DFT results

Compound  Space group  Functional  Result  measured
orthorhombic intermetallic IrGa3  #44  r2SCAN  energy above hull 80 meV/atom; cohesive energy 4.24 eV/atom; states at Fermi level 0.11 per eV per atom; unenhanced Sommerfeld coefficient 1.04 mJ/(mol K²); density 10.38 g/cm³; formation energy with spin-orbit coupling -0.314 eV/atom  IrGa3 (P42/mnm): formation enthalpy -165 kJ/mol (298 K, direct synthesis calorimetry)
monoclinic intermetallic Ti2V2Ga  #12  r2SCAN  energy above hull 89 meV/atom; cohesive energy 4.50 eV/atom; states at Fermi level 0.62 per eV per atom; unenhanced Sommerfeld coefficient 7.35 mJ/(mol K²); density 5.78 g/cm³  -
orthorhombic intermetallic BaNi5Ga3  #63  r2SCAN  energy above hull 64 meV/atom; cohesive energy 4.05 eV/atom; states at Fermi level 0.44 per eV per atom; unenhanced Sommerfeld coefficient 9.27 mJ/(mol K²); density 7.51 g/cm³  -
orthorhombic Y4AuCSb  #63  r2SCAN  energy above hull 40 meV/atom; cohesive energy 5.12 eV/atom; states at Fermi level 0.30 per eV per atom; unenhanced Sommerfeld coefficient 4.90 mJ/(mol K²); density 6.55 g/cm³; formation energy with spin-orbit coupling -0.841 eV/atom  -
hexagonal intermetallic Y3PtIn5  #189  r2SCAN  energy above hull 0.0 meV/atom; cohesive energy 4.13 eV/atom; states at Fermi level 0.27 per eV per atom; unenhanced Sommerfeld coefficient 5.76 mJ/(mol K²); density 7.95 g/cm³; formation energy with spin-orbit coupling -0.790 eV/atom  -
tetragonal yttrium hafnium phosphide (Y4HfP5)  #139  r2SCAN  energy above hull 35 meV/atom; cohesive energy 5.73 eV/atom; states at Fermi level 0.18 per eV per atom; unenhanced Sommerfeld coefficient 4.1 mJ/(mol K²); density 5.27 g/cm³; formation energy with spin-orbit coupling -1.749 eV/atom  -
tetragonal intermetallic Ta3VMo4  #123  r2SCAN  energy above hull 34 meV/atom; cohesive energy 6.54 eV/atom; states at Fermi level 0.65 per eV per atom; unenhanced Sommerfeld coefficient 12.24 mJ/(mol K²); density 12.62 g/cm³; formation energy with spin-orbit coupling -0.167 eV/atom  -
tetragonal lithium platinum cadmium hydride (LiPt2CdH)  #123  r2SCAN  energy above hull 21 meV/atom; cohesive energy 3.73 eV/atom; states at Fermi level 0.20 per eV per atom; unenhanced Sommerfeld coefficient 2.35 mJ/(mol K²); density 13.24 g/cm³; formation energy with spin-orbit coupling -0.433 eV/atom  -
rhombohedral Sr7CaCoFe7O24  #160  r2SCAN+U  energy above hull 21 meV/atom; states at Fermi level 0.11 per eV per atom; unenhanced Sommerfeld coefficient 10.4 mJ/(mol K²); density 5.48 g/cm³  -
rhombohedral intermetallic RuIrPd2  #160  r2SCAN  energy above hull 80 meV/atom; cohesive energy 5.35 eV/atom; states at Fermi level 1.19 per eV per atom; unenhanced Sommerfeld coefficient 11.20 mJ/(mol K²); density 14.61 g/cm³; formation energy with spin-orbit coupling 0.048 eV/atom  -
tetragonal magnesium silver germanide (MgAg6Ge)  #123  r2SCAN  energy above hull 83 meV/atom; cohesive energy 2.83 eV/atom; states at Fermi level 0.32 per eV per atom; unenhanced Sommerfeld coefficient 6.00 mJ/(mol K²); density 8.87 g/cm³  -
tetragonal intermetallic MnPd3Ga2  #123  r2SCAN  energy above hull 58 meV/atom; cohesive energy 4.10 eV/atom; states at Fermi level 0.38 per eV per atom; unenhanced Sommerfeld coefficient 5.40 mJ/(mol K²); density 9.70 g/cm³  -
orthorhombic intermetallic RhIrPd  #59  r2SCAN  energy above hull 52 meV/atom; cohesive energy 5.52 eV/atom; states at Fermi level 1.42 per eV per atom; unenhanced Sommerfeld coefficient 10.05 mJ/(mol K²); density 15.6 g/cm³; formation energy with spin-orbit coupling 0.027 eV/atom  -
Y3PdSn3  C2/m  r2SCAN  energy above hull 11 meV/atom; cohesive energy 4.65 eV/atom; states at Fermi level 0.45 per eV per atom; unenhanced Sommerfeld coefficient 7.35 mJ/(mol K²); density 6.84 g/cm³; formation energy with spin-orbit coupling -0.901 eV/atom  -
tetragonal manganese iron aluminum carbide (Mn2Fe4Al2C)  #123  r2SCAN  energy above hull 41 meV/atom; cohesive energy 4.57 eV/atom; states at Fermi level 0.66 per eV per atom; unenhanced Sommerfeld coefficient 14.13 mJ/(mol K²); density 6.18 g/cm³  -
tetragonal intermetallic Ca2MnPd9  #123  r2SCAN  energy above hull 44 meV/atom; cohesive energy 4.15 eV/atom; states at Fermi level 0.74 per eV per atom; unenhanced Sommerfeld coefficient 20.8 mJ/(mol K²); density 9.25 g/cm³  -
monoclinic La6P5F  #12  r2SCAN+rVV10  energy above hull 6 meV/atom; cohesive energy 5.69 eV/atom; states at Fermi level 0.30 per eV per atom; unenhanced Sommerfeld coefficient 8.5 mJ/(mol K²); density 5.31 g/cm³  -
orthorhombic lanthanum nickel germanide (LaNi2Ge)  #51  r2SCAN  energy above hull 18 meV/atom; cohesive energy 4.85 eV/atom; states at Fermi level 0.80 per eV per atom; unenhanced Sommerfeld coefficient 7.52 mJ/(mol K²); density 7.65 g/cm³  -
orthorhombic intermetallic La3Mg11  #71  r2SCAN  energy above hull 71 meV/atom; cohesive energy 2.25 eV/atom; states at Fermi level 0.62 per eV per atom; unenhanced Sommerfeld coefficient 20.6 mJ/(mol K²); density 2.97 g/cm³  -
tetragonal iron aluminum germanide (Fe6AlGe)  #123  r2SCAN  energy above hull 32 meV/atom; cohesive energy 4.53 eV/atom; states at Fermi level 0.55 per eV per atom; unenhanced Sommerfeld coefficient 10.48 mJ/(mol K²); density 7.44 g/cm³  -
tetragonal intermetallic TaFeNi2  #123  r2SCAN  energy above hull 118 meV/atom; cohesive energy 5.61 eV/atom; states at Fermi level 0.46 per eV per atom; unenhanced Sommerfeld coefficient 4.32 mJ/(mol K²); density 12.05 g/cm³; formation energy with spin-orbit coupling -0.136 eV/atom  -
Ca3Bi2F  Pnma  r2SCAN+rVV10  energy above hull 36 meV/atom; cohesive energy 3.92 eV/atom; states at Fermi level 0.15 per eV per atom; unenhanced Sommerfeld coefficient 2.10 mJ/(mol K²); density 5.57 g/cm³; formation energy with spin-orbit coupling -1.807 eV/atom  -
trigonal niobium chromium gallium carbide (NbCrGaC)  #164  r2SCAN  energy above hull 55 meV/atom; cohesive energy 5.42 eV/atom; states at Fermi level 0.38 per eV per atom; unenhanced Sommerfeld coefficient 3.60 mJ/(mol K²); density 7.02 g/cm³  -
tetragonal intermetallic HfTi2Ag  #123  r2SCAN  energy above hull 85 meV/atom; cohesive energy 4.62 eV/atom; states at Fermi level 0.73 per eV per atom; unenhanced Sommerfeld coefficient 6.84 mJ/(mol K²); density 8.54 g/cm³; formation energy with spin-orbit coupling 0.022 eV/atom  -